First-principles data

Within HSE06, SnS2 (tin disulfide) [P2_1/c, monoclinic] is found to have a theoretical minimum direct band gap of 3.07 eV. When SnS2 (P-3m1) is measured, the smallest direct gap is 2.88 eV (optical measurement).
Rb2SnSeS2 [C2/m, monoclinic] was studied in HSE06, where its theoretical minimum direct band gap equals 3.14 eV, its theoretical band gap with SOC equals 3.00 eV and its theoretical lowest direct energy gap with spin–orbit effects equals 3.07 eV.
Within HSE06, ErPtSb [F-43m, cubic] (remark: 4f levels left out) is found to have a theoretical minimum direct band gap of 0.67 eV.
Within HSE06, LiTi2(AsO4)3 [R-3c, rhombohedral] is found to have a theoretical minimum direct band gap of 4.28 eV and a theoretical band gap with SOC of 4.28 eV.
Cd2FeI6 [C2/m, monoclinic] was studied in HSE06, where its theoretical minimum direct band gap equals 2.99 eV and its theoretical band gap with SOC equals 2.61 eV.
B3 beryllium telluride was studied in HSE06+D3, where its theoretical minimum direct band gap equals 4.42 eV, its theoretical band gap with SOC equals 2.21 eV, its mass density equals 5.33 g/cc and its signed distance to the hull of all other phases (positive above) equals -451 meV atom⁻¹. In experiments on it, the smallest direct gap is 4.1 eV (zinc blende, 300 K, optical reflection), the band gap is 2.7 eV (zincblende) and the density is 5.09 g/cm³.
Within r²SCAN+rVV10, KBaYBr6 [P-31c, trigonal] is found to have a theoretical minimum direct band gap of 4.83 eV.
Within HSE06, DyClF2 [P2_1/m, monoclinic] (remark: 4f levels left out) is found to have a theoretical minimum direct band gap of 6.86 eV.